## SrH2Te2O8 (P2_1/c), pH: 7
a Pourbaix diagram (r2SCAN, with tabulated energies of ions and oxides) results
ΔG_pbx (pH 7, 1.23 V): 0.03 eV atom⁻¹
dissolved plus gaseous atom fraction on an O- and H-free basis (pH = 7, E = 1.23 V): 100 %
Pilling–Bedworth ratio for the O-containing solids formed at pH 7 and 1.23 V: 0.0

## ScAl7Ta16O48 (Fmmm), pH: 7
a Pourbaix diagram (r2SCAN, with tabulated energies of ions and oxides) results
ΔG_pbx (pH 7, 1.23 V): 0.26 eV atom⁻¹
dissolved plus gaseous atom fraction on an O- and H-free basis (pH = 7, E = 1.23 V): 0.00 %
Pilling–Bedworth ratio for the O-containing solids formed at pH 7 and 1.23 V: 1.1

## cassiterite (tin dioxide), pH: 7
a Pourbaix diagram (r2SCAN, with tabulated energies of ions and oxides) results
ΔG_pbx (pH 7, 1.23 V): 0.00 eV atom⁻¹
dissolved plus gaseous atom fraction on an O- and H-free basis (pH = 7, E = 1.23 V): 0.00 %
Pilling–Bedworth ratio for the O-containing solids formed at pH 7 and 1.23 V: 0.0

## GdCuIn (P-62m), pH: 7
a Pourbaix diagram (r2SCAN, with tabulated energies of ions and oxides) results
ΔG_pbx (pH 7, 1.23 V): 4.69 eV atom⁻¹
dissolved plus gaseous atom fraction on an O- and H-free basis (pH = 7, E = 1.23 V): 33 %
Pilling–Bedworth ratio for the O-containing solids formed at pH 7 and 1.23 V: 1.3